DFT results

* LaCuCdAs₂ (space group No. 156): HSE computed largest eigenvalue gap in the neighborhood of the Fermi level 0.533 eV, computed E_LUMO − E_HOMO 0.533 eV
* 1T-HfS2 (space group P-3m1): DD-RSH-CAM computed largest eigenvalue gap in the neighborhood of the Fermi level 1.988 eV, computed E_LUMO − E_HOMO 1.988 eV; vs observed: band gap 2.02 eV (300 K, transmittance and thermoreflectance)
* AgZn3GaS5 (space group P1), B substituting for Zn (site 1 of 6), 1 in 12: GAM computed largest eigenvalue gap in the neighborhood of the Fermi level 1.609 eV, computed E_LUMO − E_HOMO 0.109 eV
* Sr₂PtH₄ (space group No. 139), neutral vacancy on the Pt sublattice (VPt), 35 atoms per supercell: r2SCAN+rVV10 computed largest eigenvalue gap in the neighborhood of the Fermi level 1.865 eV, computed E_LUMO − E_HOMO 1.865 eV
* ScAlO3 perovskite (space group Pnma), Lu substituting for Sc, 25% Lu: HSE computed largest eigenvalue gap in the neighborhood of the Fermi level 6.511 eV, computed E_LUMO − E_HOMO 6.511 eV
* Ba₃CaSe₄ (space group No. 65): HSE computed largest eigenvalue gap in the neighborhood of the Fermi level 2.762 eV, computed E_LUMO − E_HOMO 2.762 eV
* Pb6S5Se (space group Pmmm), neutral Se-on-S antisite (site 1 of 3), 24-atom cell: HISS+SOC computed largest eigenvalue gap in the neighborhood of the Fermi level 0.342 eV, computed E_LUMO − E_HOMO 0.342 eV
* Hf5ZrN4O6 (space group Cm), neutral Hf vacancy (site 4 of 5), 32-atom cell: optB86b-vdW computed largest eigenvalue gap in the neighborhood of the Fermi level 2.457 eV, computed E_LUMO − E_HOMO 0.076 eV
* Rb2SnSb2 (space group Ibam), neutral Rb vacancy, 30-atom cell: HSE computed largest eigenvalue gap in the neighborhood of the Fermi level 1.020 eV, computed E_LUMO − E_HOMO 0.087 eV, M_tot per cell 1 μB, largest local magnetic moment (spin contribution) 0.224 μB
* MgZn₅O₆ (space group No. 6): PBEsol+D3(BJ) computed largest eigenvalue gap in the neighborhood of the Fermi level 0.926 eV, computed E_LUMO − E_HOMO 0.926 eV
* Al5P4As (space group Cm), neutral F interstitial, 50-atom cell: vdW-DF2 computed largest eigenvalue gap in the neighborhood of the Fermi level 1.808 eV, computed E_LUMO − E_HOMO 0.000 eV
* GaAl₅P₅As (space group No. 156): HLE16 computed largest eigenvalue gap in the neighborhood of the Fermi level 2.337 eV, computed E_LUMO − E_HOMO 2.337 eV
* In2Al3As2Sb3 (space group Cm): GGA-PBEsol computed largest eigenvalue gap in the neighborhood of the Fermi level 0.226 eV, computed E_LUMO − E_HOMO 0.226 eV
* Rb₂KTlI₄ (space group No. 10), neutral Tl interstitial (Tlᵢ), 32 atoms per supercell: DD-RSH-CAM computed largest eigenvalue gap in the neighborhood of the Fermi level 2.097 eV, computed E_LUMO − E_HOMO 1.909 eV, M_tot per cell 1 μB, largest local magnetic moment (spin contribution) 0.201 μB
* tetragonal scheelite BiVO₄: r2SCAN+D3(BJ) computed largest eigenvalue gap in the neighborhood of the Fermi level 2.384 eV, computed E_LUMO − E_HOMO 2.384 eV
* Zn2Ge2PAs3 (space group C2): r2SCAN-L computed largest eigenvalue gap in the neighborhood of the Fermi level 0.720 eV, computed E_LUMO − E_HOMO 0.720 eV